Crystal & Symmetry & System & Theory & Remark & Result & experiment \\
\hline
GaNa$_{3}$B$_{4}$O$_{9}$(001) surface & P2$_{1}$/m & outermost layer GaO, subsurface 2 O, from the bulk band edges & r²SCAN & - & conduction band minimum below the vacuum level 1.7 eV & - \\
In2GaBP4 & P1 & - & HSE & - & energy relative to the ordered Pmm2 structure -12.82 meV per atom & - \\
PtPdMo & Pnma & - & r²SCAN & - & Im ε$_{inter}$ at ħω = 0.5 eV 47; Im ε$_{inter}$ at ħω = 0.75 eV 51; Im ε$_{inter}$ at ħω = 1 eV 57; Im ε$_{inter}$ at ħω = 1.25 eV 42; Im ε$_{inter}$ at ħω = 1.5 eV 34; Im ε$_{inter}$ at ħω = 2 eV 35 & - \\
Al$_{3}$Ga$_{3}$ScN$_{7}$ & Cm & Ge replacing Al (site 2 of 3), 1 in 9 & r²SCAN & - & energy of substitution 4.4 eV & - \\
diamond cubic elemental silicon & - & substitutional As impurity adjacent to a substitutional Ge impurity & HSE & - & total magnetisation (charge state +1) 0 Bohr magnetons & - \\
Na2BeSiO4 & P21/c & Al on Si's site & r²SCAN with HSE06 band edges & further charges may be stable & zero-phonon line (ZPL) for electron capture at q = 0 4.95 eV; d$_{FC}$ (electron capture, initial charge state 0) 0.94 eV; ⟨ħω⟩ (e⁻ capture, initial q = 0) 77 meV; Huang–Rhys factor (lower bound) for electron capture in the 0 charge state 12.2; classical barrier for nonradiative electron capture in the 0 charge state 4.27 eV; vertical emission energy for radiative electron capture by the 0 state 4.01 eV & - \\
baddeleyite (zirconium(IV) oxide) & - & C replacing O adjacent to Hf replacing Zr & HSE & - & pairing energy (energy cost of separating the pair) for (C$_\text{O}$-Hf$_\text{Zr}$)$^{3+}$ from C$_\text{O}^{3+}$ + Hf$_\text{Zr}^{0}$ -0.03 eV; pairing energy (energy cost of separating the pair) for (C$_\text{O}$-Hf$_\text{Zr}$)$^{+}$ from C$_\text{O}^{+}$ + Hf$_\text{Zr}^{0}$ 0.01 eV; pairing energy (energy cost of separating the pair) for (C$_\text{O}$-Hf$_\text{Zr}$)$^{2-}$ from C$_\text{O}^{2-}$ + Hf$_\text{Zr}^{0}$ -0.04 eV & - \\
Al$_{4}$Pd$_{8}$Ca & I4/mmm & - & r²SCAN & - & Pd 4d electron count per atom (filled states) 9.4; mean energy of the filled palladium 4d states measured from the Fermi level -3.16 eV; Al 3p electron count per atom (filled states) 2.2; mean energy of the filled aluminum 3p states measured from the Fermi level -3.81 eV & - \\
MoTe & P6$_{3}$/m & - & r²SCAN & - & cell volume per atom 29 Å3/atom & - \\
InVHf$_{2}$ & P4/mmm & - & r²SCAN & - & N(E$_{F}$) with SOC 0.51 per eV per atom & - \\
NiCoAs$_{2}$ & P$\bar{3}$m1 & - & GGA-PBEsol & - & B$_{0}$ 170 GPa & - \\
ThBaAs$_{2}$ & R$\bar{3}$m & - & r²SCAN+rVV10 & - & m* of holes parallel to the (001) plane 0.47 m_0; hole mass parallel to the c-axis 0.82 m_0 & - \\
Mo$_{2}$WV & Fm$\bar{3}$m & - & PBEsol + SOC & - & EPC constant λ 0.24; relative contribution of the three lowest phonon branches to λ 25 %; superconducting transition temperature 0.00 K; T$_{c}$^aniso 0.00 K; phonon-enhanced Sommerfeld coefficient 5.7 mJ/(K² mol of formula units); N(E$_{F}$) for both spins 0.49 per eV per atom & - \\
Ni$_{12}$Co$_{3}$Mo & P4/mmm & - & r²SCAN & - & cell volume per atom 11 Å3/atom & - \\
alpha-CF4 & C2/c & at 1 GPa & rVV10 & without LO-TO splitting & highest phonon wavenumber at q = 0 (without LO–TO splitting) 1214 1/cm & - \\
Ca2Mg3Ga2 & C2/m & - & r²SCAN & metallic, and in good metals electrons carry most of the heat & ratio of bulk modulus to shear modulus 1.66; longitudinal sound velocity 5.04 km/s; transverse elastic wave velocity v$_{t}$ 2.91 km/s; average elastic wave velocity v$_{m}$ 3.23 km/s; T$_{D}$ 332 K; minimum lattice contribution to the thermal conductivity 0.72 W/(m·K) & - \\
gadolinium orthoferrite (GdFeO₃) & - & - & vdW-DF3-opt2 & - & cell volume per atom 11 Å3/atom & volume 11.50 Å³/atom (diffraction) \\
NiMnTaTi & F$\bar{4}$3m & - & HSE & - & density of electronic states g(E) within roughly 0.2 eV on either side of the Fermi level 0.851 states/eV per atom; ⟨v$_{F}$⟩ 3.457 10⁵ m/s & - \\
Ce$_{2}$CaK$_{3}$S$_{6}$ & C2/m & - & r²SCAN+rVV10 & - & K 3p electron count per atom (filled states) 6.0; mean energy of the filled potassium 3p states measured from the Fermi level -13.74 eV; Ce 5d electron count per atom (filled states) 2.0; Ce 4f electron count per atom (filled states) 1.1; mean energy of the filled cerium 4f states measured from the Fermi level -0.91 eV; S 3p electron count per atom (filled states) 4.9 & - \\
V$_{2}$TiNa$_{2}$O$_{6}$ & C2/m & - & HSE & - & calculated band-gap energy 2.4 eV & - \\
PaCoPbO$_{5}$ & C2/c & - & r²SCAN+U & - & AFM ordering temperature (T$_{N}$) 24 K; mean-field critical temperature 36 K; Curie-Weiss temperature θ$_{CW}$ -25 K; magnon energy bandwidth 5.2 meV; spin-wave velocity v$_{sw}$ (maximum) 2.3 km/s; lowest magnon velocity 1.4 km/s & - \\
HfZrCSe & P63mc & - & r²SCAN & metallic, and in good metals electrons carry most of the heat & ratio of bulk modulus to shear modulus 1.42; longitudinal sound velocity 5.85 km/s; transverse elastic wave velocity v$_{t}$ 3.53 km/s; average elastic wave velocity v$_{m}$ 3.90 km/s; T$_{D}$ 459 K; minimum lattice contribution to the thermal conductivity 1.1 W/(m·K) & - \\
Cu$_{3}$KCs$_{2}$P$_{2}$ & R$\bar{3}$m & - & r²SCAN+rVV10 & - & magnitude of the K quadrupole coupling constant 2.76 MHz; highest K NQR frequency 1.38 MHz; principal component of the electric field gradient at the copper site -10.8 ×10²¹ V/m²; η$_{Q}$(Cu) 0.13; magnitude of the Cu quadrupole coupling constant 57.4 MHz; highest Cu NQR frequency 28.8 MHz & - \\
A15 SnMo$_{3}$ & - & at 300 K & r²SCAN & metallic, and in good metals electrons carry most of the heat; the lattice part leaves out scattering by electrons, so may be too high & κ$_{e}$ (Wiedemann–Franz, 300 K) 41 W/(m·K); lattice thermal conductivity 20 W/(m·K); isotopically pure lattice thermal conductivity 25 W/(m·K); lattice thermal conductivity of a polycrystal with 100 nm grains 13 W/(m·K); thermal diffusivity α (lattice only) 8.4 mm²/s; constant-volume volumetric heat capacity ρc_v 2.35 MJ/(m³ K); C$_{v}$-weighted anharmonic phonon linewidth as % of frequency 0.29 & - \\